First-principles data

crystal; space group; system; functional; result; expt.
CdZnTe2; P3m1, #156; -; GW (G₀W₀@r²SCAN); "theoretical E_g^dir 1.93 eV; QP renormalization factor Z_VBM 0.78; Z(CBM) 0.80; bandgap calculated with spin–orbit coupling (SOC) 1.66 eV; theoretical direct band gap with SOC 1.66 eV"; -
CaTiO3; Imma; -; HSE06; "theoretical E_g^dir 3.83 eV; bandgap calculated with spin–orbit coupling (SOC) 3.75 eV"; "CaTiO3 (Pnma): band gap 3.4 eV (single crystal); CaTiO3 (orthorhombic perovskite, Pnma): smallest direct gap 3.5 eV (Gamma-Gamma, approximate)"
tetragonal KHF2; -; -; RPBE; theoretical E_g^dir 6.80 eV; -
chalcopyrite CdSnP2; -; -; HSE06; "theoretical E_g^dir 1.17 eV; bandgap calculated with spin–orbit coupling (SOC) 1.16 eV; crystallographic density D_x 4.77 g/cm^3; decomposition energy ΔE_d (compound minus competing phases) -17 meV per atom"; band gap 1.17 eV (chalcopyrite, direct, lowest interband transition A), band gap 1.2 eV, density 4.86 g/cm³ (chalcopyrite, from lattice constants)
Sc3BSe6; Cmc21; -; HSE06; "theoretical E_g^dir 1.91 eV; bandgap calculated with spin–orbit coupling (SOC) 1.85 eV"; -
Cm3NbO7; Cmcm, #63; -; HSE06; "theoretical E_g^dir 3.73 eV; bandgap calculated with spin–orbit coupling (SOC) 3.22 eV"; -
C12H16Cl4N2O6Pt; P-1, #2; -; HSE06; "theoretical E_g^dir 2.63 eV; bandgap calculated with spin–orbit coupling (SOC) 2.33 eV; theoretical direct band gap with SOC 2.35 eV"; -
BaSrMnTe3; Cmcm, #63; -; r²SCAN+rVV10; "theoretical E_g^dir 1.81 eV; bandgap calculated with spin–orbit coupling (SOC) 1.46 eV"; -
MgSb4O9; P2/c, #13; -; HSE06; "theoretical E_g^dir 3.70 eV; crystallographic density D_x 5.87 g/cm^3; decomposition energy ΔE_d (compound minus competing phases) 114 meV per atom"; -
TlAgCeCl6; P-31c; -; HSE06; "theoretical E_g^dir 1.74 eV; bandgap calculated with spin–orbit coupling (SOC) 1.57 eV; theoretical direct band gap with SOC 1.57 eV"; -
Cd3NpO6; R-3, #148; -; HSE06; theoretical E_g^dir 3.76 eV; -
CeUO5; C2/c; -; r2SCAN; "theoretical E_g^dir 1.77 eV; bandgap calculated with spin–orbit coupling (SOC) 1.42 eV"; -
Na2In2GeSe6; Cc, #9; at the r2SCAN+rVV10 geometry; HSE06; theoretical E_g^dir 2.39 eV; band gap 2.47 eV (monoclinic)
ZrO(SO4); C2/c; -; HSE06; "theoretical E_g^dir 5.87 eV; bandgap calculated with spin–orbit coupling (SOC) 5.85 eV"; -
vacancy-ordered double perovskite Rb2PtBr6; -; -; r²SCAN+rVV10; "theoretical E_g^dir 1.33 eV; bandgap calculated with spin–orbit coupling (SOC) 1.25 eV"; -
clinopyroxene MgFeSi2O6; C2/c, #15; -; HSE06; theoretical E_g^dir 3.52 eV; -